Ir2Si(010)/TaAs2(100) interface; r2SCAN+rVV10; work of separation per unit area 3.28 J/m2; minimum interfacial distance 2.35 Å; work function difference (film minus the substrate) 0.21 eV
Ag5VS4Cl2 (Amm2); r2SCAN; bulk/shear modulus ratio 6.40; longitudinal sound velocity vL 3.53 km/s; shear wave velocity 1.27 km/s; vm 1.44 km/s; Debye temperature 154 K; minimum phonon thermal conductivity 0.43 W/(m·K)
Pd8Al2Te (C2/m, No. 12); r2SCAN; elastic constant C44 58.4 GPa; elastic constant C55 30.2 GPa; elastic constant C66 59.7 GPa; elastic constant C15 -13.9 GPa; elastic constant C25 0.6 GPa; elastic constant C35 -0.3 GPa
RbBe2P3O10 (C2/c); r2SCAN; mean atomic volume 13.2 Å³/atom [lab value: volume 13.11 Å³/atom (diffraction)]
monoclinic HfO2, Ba-S pair (Ba_Hf–S_O); r2SCAN (remark: Ba_Hf–S_O(+4) may not be converged; the host may rearrange around Ba_Hf(0)); binding energy Eb (Ba_Hf^{0} + S_O^{+4} → (Ba_Hf-S_O)^{+4}, energy cost of separating the pair) 4.03 eV
CaSF (Cmce, No. 64); r2SCAN; bulk modulus 70 GPa
Pm-3m RuAl(110) on Pm-3m BaZrO3(110), fit 2; r2SCAN+rVV10 (remark: this method failed a lab check: work of separation); work of separation per unit area 1.55 J/m2
LaBi2O4F (P4/mmm); r2SCAN; hull distance 89 meV/atom; cohesive energy 4.86 eV atom⁻¹; calculated density 7.99 g cm⁻³; formation energy with SOC -2.163 eV atom⁻¹